Compound, Symmetry, Case, Method, Computed band-gap energy [eV], experiment
AgBiF4, I41/amd, "+2.4% biaxial strain in the (001) plane, other dimensions held", r2SCAN, 3.48, -
Co6TiSi4, P-6m2, at 8 GPa, PBEsol+DMFT, 0.00, -
monoclinic GaCoY4, C2/c, -, r2SCAN, 0.00, -
4H-zinc sulphide, -, uniaxial strain ε = -1% along [0001], r2SCAN, 2.79, "unstrained ZnS (4H, P63mc): band gap = 3.85 eV"
rhombohedral Ba3O, R-3, -, r2SCAN, 0.00, -
hexagonal manganese(II) telluride, -, -, HSE06, 1.32, band gap = 1.3 eV (approximate)
rhombohedral Bi2TeSe2, R3m, start: r²SCAN, GW (G₀W₀@r2SCAN), 1.05, "Bi2TeSe2 (alloy, R-3m): band gap = 0.25 eV (ARPES at 10-80 K)"
cubic InZnCuTi, F-43m, -, r2SCAN, 0.00, -
orthorhombic ordered Si0.5Ge0.375Sn0.125, Pmm2, -, GW (G₀W₀@PBE), 0.83, -
MgHg2Zn2Te5, R3m, -, PBE0-1/3, 2.21, -
orthorhombic Al2CoY, Cmcm, uniaxial strain ε = +0.5% along [100], HSE06, 0.00, -
monoclinic LuCsGeSe3, P21/m, -, HSE06, 1.54, -